First-principles data

Calculations on Cu2ZrTe2S (C2/m) with DFT-r2SCAN yield a Cv (T = 50 K) of 52.2 J/(mol K), a Cv (T = 100 K) of 101.4 J/(mol K), a Cv (T = 200 K) of 133.2 J/(mol K), a Cv (T = 298 K) of 141.6 J/(mol K), a Cv (T = 600 K) of 147.6 J/(mol K) and a Cv (T = 1000 K) of 148.8 J/(mol K).
With PBEsol+DMFT, we obtain for orthorhombic Ti₃InO (titanium indium oxide) (Cmmm) a Sommerfeld constant of 9.660 mJ/(mol K²).
With PBEsol+DMFT, we obtain for Ir3TiAl4 (P2/m) a Sommerfeld constant of 9.224 mJ/(mol K²).
With DFT-r2SCAN, we obtain for AuAl with lead occupying 6 out of 12 aluminum sites (remark: it fails the test of stability) a (V_compound − V_elements)/V_elements of 2.72 %, an enthalpy of formation of -0.2245 eV/atom and a ΔE vs. competing phases of 0.0265 eV/atom.
With r2SCAN+rVV10, we obtain for rhombohedral Co₃AuSb₁₂ (cobalt gold antimonide) (R3̄) a distance to the convex hull of 49 meV atom⁻¹, a cohesive energy Ec of 3.35 eV atom⁻¹, an electronic density of states at the Fermi level N(EF) of 0.44 per eV per atom, a γ_bare of 16.5 mJ/(mol K²), a D_calc of 7.84 g cm⁻³ and a formation energy E_f calculated with spin–orbit coupling (SOC) of -0.076 eV atom⁻¹.
Calculations on monoclinic intermetallic NiRhCu₂ (C2/m) with DFT-r2SCAN yield a distance to the convex hull of 52 meV atom⁻¹, a cohesive energy Ec of 4.42 eV atom⁻¹, an electronic density of states at the Fermi level N(EF) of 0.87 per eV per atom, a γ_bare of 8.24 mJ/(mol K²) and a D_calc of 10.08 g cm⁻³.
Calculations on orthorhombic Au₅Ge (gold germanide) (Cmmm) with DFT-r2SCAN yield a distance to the convex hull of 88 meV atom⁻¹, a cohesive energy Ec of 3.41 eV atom⁻¹, an electronic density of states at the Fermi level N(EF) of 0.25 per eV per atom, a γ_bare of 3.54 mJ/(mol K²), a D_calc of 16.34 g cm⁻³ and a formation energy E_f calculated with spin–orbit coupling (SOC) of 0.089 eV atom⁻¹.
Calculations on tetragonal intermetallic Cr₂FeCo₉ (P4/mmm) with DFT-r2SCAN yield a distance to the convex hull of 157 meV atom⁻¹, a cohesive energy Ec of 4.39 eV atom⁻¹, an electronic density of states at the Fermi level N(EF) of 0.84 per eV per atom, a γ_bare of 23.6 mJ/(mol K²) and a D_calc of 8.61 g cm⁻³.
Calculations on tetragonal LaVO₄ (lanthanum vanadate) (I4₁/a) (C2/c starting geometry) with DFT-r2SCAN yield a frequency of the lowest Γ-point optical mode (negative values denote imaginary frequencies) of 107.7 cm⁻¹, a directionally averaged linear coefficient of thermal expansion (CTE) at 300 K of 6.905 ×10⁻⁶ K⁻¹, a heat-capacity-weighted average of the mode Grüneisen parameters at 300 K of 1.184, a constant-pressure heat capacity (Cp) at 300 K of 114.12 J/(mol K) and a S at 298.15 K of 122.40 J/(mol K). Experimentally, LaVO4 (P21/c) has a linear thermal expansion coefficient of 9.74 10⁻⁶/K (303 to 1173 K, high-temperature powder XRD).
With DFT-PBEsol, we obtain for trigonal Cu₂TiP₂ (copper titanium phosphide) (P3̄m1) a frequency of the lowest Γ-point optical mode (negative values denote imaginary frequencies) of 124.3 cm⁻¹, a directionally averaged linear coefficient of thermal expansion (CTE) at 300 K of 11.62 ×10⁻⁶ K⁻¹, a heat-capacity-weighted average of the mode Grüneisen parameters at 300 K of 1.895, a constant-pressure heat capacity (Cp) at 300 K of 114.60 J/(mol K) and a S at 298.15 K of 139.75 J/(mol K).
Calculations on ScTiIrGa (P4mm) with DFT-r2SCAN yield a distance to the convex hull of 80 meV atom⁻¹, a cohesive energy Ec of 5.43 eV atom⁻¹, an electronic density of states at the Fermi level N(EF) of 0.73 per eV per atom, a γ_bare of 6.92 mJ/(mol K²), a D_calc of 8.88 g cm⁻³ and a formation energy E_f calculated with spin–orbit coupling (SOC) of -0.757 eV atom⁻¹.
Calculations on B2 RuTi (Pm-3m) with DFT-PBEsol yield a directionally averaged linear coefficient of thermal expansion (CTE) at 300 K of 6.421 ×10⁻⁶ K⁻¹, a heat-capacity-weighted average of the mode Grüneisen parameters at 300 K of 1.678, a constant-pressure heat capacity (Cp) at 300 K of 46.14 J/(mol K) and a S at 298.15 K of 52.12 J/(mol K).
Calculations on tetragonal HfTiSi₂O₈ (I4̄m2) with PET-OMAD-S (machine-learned potential) yield a directionally averaged linear coefficient of thermal expansion (CTE) at 300 K of 3.814 ×10⁻⁶ K⁻¹, a heat-capacity-weighted average of the mode Grüneisen parameters at 300 K of 0.936, a constant-pressure heat capacity (Cp) at 300 K of 202.7 J/(mol K) and a S at 298.15 K of 176.4 J/(mol K).
With DFT-r2SCAN, we obtain for hexagonal Sc₄AuZnC₂ (scandium gold zinc carbide) (P6̄m2) a distance to the convex hull of 92 meV atom⁻¹, a cohesive energy Ec of 5.11 eV atom⁻¹, an electronic density of states at the Fermi level N(EF) of 0.36 per eV per atom, a γ_bare of 6.72 mJ/(mol K²), a D_calc of 5.71 g cm⁻³ and a formation energy E_f calculated with spin–orbit coupling (SOC) of -0.577 eV atom⁻¹.
With DFT-r2SCAN, we obtain for tetragonal intermetallic TiPd₁₄Cu (P4/mmm) a distance to the convex hull of 15 meV atom⁻¹, a cohesive energy Ec of 4.33 eV atom⁻¹, an electronic density of states at the Fermi level N(EF) of 1.03 per eV per atom, a γ_bare of 39.0 mJ/(mol K²) and a D_calc of 11.3 g cm⁻³.
With harmonic phonons in HSE06 (as a correction to r2SCAN's), we obtain for scheelite-type strontium chromate (SrCrO4) a S_vib (298 K, HSE06) of 133.8 J/(mol K), a HSE06 harmonic constant-volume heat capacity CV at 298 K of 109.8 J/(mol K), an ω_upper/ω_lower of the lowest phonon gap (HSE06, 1 if none) of 1.49, a HSE06 highest zone-center phonon frequency without the non-analytical correction of 971 cm⁻¹, a HSE06 imaginary soft-mode frequency (most negative value, 0 if none) of 0 cm⁻¹ and a minimum Γ-point optical mode frequency with the HSE06 hybrid functional (imaginary modes negative) of 92 cm⁻¹. When SrCrO4 (P21/c) is measured, the highest zone-centre phonon is 970 cm⁻¹ (single crystal, Raman spectroscopy).
Calculations on triclinic intermetallic Fe₇Al₁₂ (P1̄) with DFT-r2SCAN yield a distance to the convex hull of 23 meV atom⁻¹, a cohesive energy Ec of 4.22 eV atom⁻¹, an electronic density of states at the Fermi level N(EF) of 0.38 per eV per atom, a γ_bare of 16.9 mJ/(mol K²) and a D_calc of 4.61 g cm⁻³.
With DFT-r2SCAN, we obtain for TaPt8Ga2 (C2/m) a distance to the convex hull of 75 meV atom⁻¹, a cohesive energy Ec of 5.92 eV atom⁻¹, an electronic density of states at the Fermi level N(EF) of 0.68 per eV per atom, a γ_bare of 17.7 mJ/(mol K²), a D_calc of 18.54 g cm⁻³ and a formation energy E_f calculated with spin–orbit coupling (SOC) of -0.521 eV atom⁻¹.
With PET-MAD, harmonic, at constant volume, on a structure that the potential relaxed and DFT didn't, we obtain for orthorhombic CaZn₂O₃ (calcium zinc oxide) (Cmc2₁) a constant-volume heat capacity CV at 298 K (MLIP, harmonic approximation) of 121.2 J/(mol K).
With DFT-r2SCAN, we obtain for orthorhombic Nb₂RuB₂ (niobium ruthenium boride) (Immm) a distance to the convex hull of 76 meV atom⁻¹, a cohesive energy Ec of 6.95 eV atom⁻¹, an electronic density of states at the Fermi level N(EF) of 0.49 per eV per atom, a γ_bare of 5.85 mJ/(mol K²) and a D_calc of 8.59 g cm⁻³.
Calculations on the (101) tetragonal intermetallic Pd₅Ni surface (P4/mmm) (film 7.9 angstroms in thickness) with PBEsol+DMFT yield a Sommerfeld constant of 45.042 mJ/(mol K²).
Calculations on a (0001) film of HfTa2Nb2 (about 10 Å thick (on the ordered crystal's own axes), with Ti for the outermost Ta) with PBEsol+DMFT yield a Sommerfeld constant of 20.285 mJ/(mol K²).
Calculations on Pd3Cu (Pm-3m) with DFT-r2SCAN yield a distance to the convex hull of 0.0 meV atom⁻¹, a cohesive energy Ec of 4.11 eV atom⁻¹, an electronic density of states at the Fermi level N(EF) of 1.08 per eV per atom, a γ_bare of 10.16 mJ/(mol K²) and a D_calc of 11.25 g cm⁻³.
Calculations on tetragonal intermetallic Zr₂PtAl₂ (P4/mbm) with DFT-r2SCAN yield a distance to the convex hull of 47 meV atom⁻¹, a cohesive energy Ec of 5.71 eV atom⁻¹, an electronic density of states at the Fermi level N(EF) of 0.32 per eV per atom, a γ_bare of 3.80 mJ/(mol K²), a D_calc of 7.85 g cm⁻³ and a formation energy E_f calculated with spin–orbit coupling (SOC) of -0.855 eV atom⁻¹.